In the lab, ZnS (P63mc) at ambient pressure shows a hole mass of 1.4 m_e (along c, top), a shear modulus of 33.3 GPa (single crystal), a Young's modulus of 87.3 GPa (single crystal), a C11 of 122 GPa (single crystal, ultrasonic) and a C12 of 59 GPa (single crystal, ultrasonic). Calculations on wurtzite ZnS (P63mc) (at 2.5 GPa) with GGA-PBEsol yield a reciprocal of the direction-averaged inverse hole effective mass of 0.433 m0, a G_VRH of 33.37 GPa, a polycrystalline Young's modulus (Hill) of 89.06 GPa, an elastic stiffness constant C11 of 136.8 GPa and an elastic stiffness constant C12 of 71.35 GPa. Calculations on ordered Sn0.5Ge1.5SiN4 (No. 6) (+1.5% (001) biaxial strain) with AM05 yield a reciprocal of the direction-averaged inverse hole effective mass of 1.633 m0. Calculations on HfSiC2 (No. 156) (-0.8% (0001) biaxial strain) with TASK yield a reciprocal of the direction-averaged inverse hole effective mass of 0.989 m0. With GGA-PBEsol, we obtain for alpha-quartz silica (-1% uniaxial deformation along [11-20]) (remark: doubtful) a reciprocal of the direction-averaged inverse hole effective mass of 3.284 m0. With GGA-PBE, we obtain for tetragonal Ruddlesden-Popper Hf2Sr3O7 (-0.8% (001) biaxial strain) a reciprocal of the direction-averaged inverse hole effective mass of 1.446 m0, a strain energy of 1.839 meV/atom and a half-trace of the in-plane stress tensor (compression negative) of -2.469 GPa. With optB88-vdW, we obtain for TaVO5 (tantalum vanadium oxide) (No. 11) (under +2.4% shear between [100] and [010]) (remark: doubtful: the cell may not be fully relaxed) a reciprocal of the direction-averaged inverse hole effective mass of 2.648 m0. Calculations on hexagonal Na3P (P63/mmc) with GGA-PBEsol yield a reciprocal of the direction-averaged inverse hole effective mass of 0.230 m0. Calculations on cubic boron arsenide (No. 216) with optB88-vdW yield a reciprocal of the direction-averaged inverse hole effective mass of 0.239 m0. With GGA-PBEsol, we obtain for ordered Ge0.5Si0.5C (No. 160) (+0.8% (0001) biaxial strain) a reciprocal of the direction-averaged inverse hole effective mass of 0.385 m0, a G_VRH of 146.0 GPa, a polycrystalline Young's modulus (Hill) of 341.1 GPa, an elastic stiffness constant C11 of 404.9 GPa and an elastic stiffness constant C12 of 64.09 GPa. Calculations on InAl2P2Sb (I-4m2) with RPBE yield a reciprocal of the direction-averaged inverse hole effective mass of 0.202 m0. Calculations on SrH2 (Fm-3m) with GGA-PBE yield a reciprocal of the direction-averaged inverse hole effective mass of 0.355 m0. Calculations on ordered Al0.5In0.5N (No. 8) with vdW-DF2 yield a reciprocal of the direction-averaged inverse hole effective mass of 0.459 m0. With AM05, we obtain for CaCP2 (No. 166) a reciprocal of the direction-averaged inverse hole effective mass of 0.225 m0. With LDA, we obtain for indium(I) iodide (No. 63) a reciprocal of the direction-averaged inverse hole effective mass of 0.154 m0. With PBEsol+D3, we obtain for Cd3STe2 (I-4m2) a reciprocal of the direction-averaged inverse hole effective mass of 0.180 m0. With GGA-PBEsol, we obtain for GaAl2N3 (gallium aluminum nitride) (No. 119) a reciprocal of the direction-averaged inverse hole effective mass of 0.570 m0. Calculations on K5SnAs3 (P21/c) (+1% biaxial strain in the (001) plane) with mBJ (remark: doubtful) yield a reciprocal of the direction-averaged inverse hole effective mass of 1.240 m0. Calculations on In3I2Br (P-6m2) with GGA-PBEsol yield a reciprocal of the direction-averaged inverse hole effective mass of 0.236 m0. With GGA-PBEsol, we obtain for InGaAl2N4 (Pm) (2 + 2 superlattice) a reciprocal of the direction-averaged inverse hole effective mass of 0.732 m0. Calculations on ordered WS1.25Se0.75 (No. 6) (+1% (001) biaxial strain) with PBE+D3(BJ) yield a reciprocal of the direction-averaged inverse hole effective mass of 0.676 m0, a strain energy of 2.850 meV/atom and a half-trace of the in-plane stress tensor (compression negative) of 2.625 GPa. Calculations on BiHfSrKO6 (No. 216) (+2.25% (001) biaxial strain) with r²SCAN (remark: doubtful) yield a reciprocal of the direction-averaged inverse hole effective mass of 1.379 m0. With LDA, we obtain for Y3In3Ga2N8 (yttrium indium gallium nitride) (No. 8) (remark: doubtful) a reciprocal of the direction-averaged inverse hole effective mass of 0.994 m0. With PBEsol+D3, we obtain for antiperovskite potassium auride oxide (-1.5% (001) biaxial strain) (remark: doubtful) a reciprocal of the direction-averaged inverse hole effective mass of 1.742 m0. Calculations on potassium chloride with PW91 yield a reciprocal of the direction-averaged inverse hole effective mass of 1.650 m0. Calculations on ZrGeC2 (No. 160) with GGA-PBEsol (remark: doubtful) yield a reciprocal of the direction-averaged inverse hole effective mass of 0.643 m0. With LDA, we obtain for Ca2ScVO6 (calcium scandium vanadium oxide) (No. 87) (-1% (001) biaxial strain) (remark: doubtful) a reciprocal of the direction-averaged inverse hole effective mass of 0.663 m0. Calculations on GaAlP2 (P-4m2) with GGA-PBE yield a reciprocal of the direction-averaged inverse hole effective mass of 0.270 m0. With GGA-PBEsol, we obtain for Hf2ZrTiO8 (C222) (+3% biaxial strain in the (001) plane) (remark: doubtful) a reciprocal of the direction-averaged inverse hole effective mass of 1.832 m0. With WC, we obtain for AlB2N2P (I-4m2) (+2.4% biaxial strain in the (001) plane) a reciprocal of the direction-averaged inverse hole effective mass of 0.405 m0. Calculations on ordered Mg0.5Zn0.5Se (No. 160) with LAK yield a reciprocal of the direction-averaged inverse hole effective mass of 0.419 m0. With GGA-PBEsol, we obtain for O3-sodium cobalt oxide (No. 166) (+0.5% (0001) biaxial strain) (remark: doubtful) a reciprocal of the direction-averaged inverse hole effective mass of 4.835 m0. Calculations on Ca2SeS (P4/mmm) with GGA-PBEsol yield a reciprocal of the direction-averaged inverse hole effective mass of 0.414 m0, a G_VRH of 37.93 GPa, a polycrystalline Young's modulus (Hill) of 92.93 GPa, a highest Γ-point phonon frequency of the simulation cell of 224.5 1/cm, a formation energy referenced to the Fm-3m phases of CaS and CaSe of 16.39 meV/atom and an isotropic Poisson ratio (VRH) of 0.225.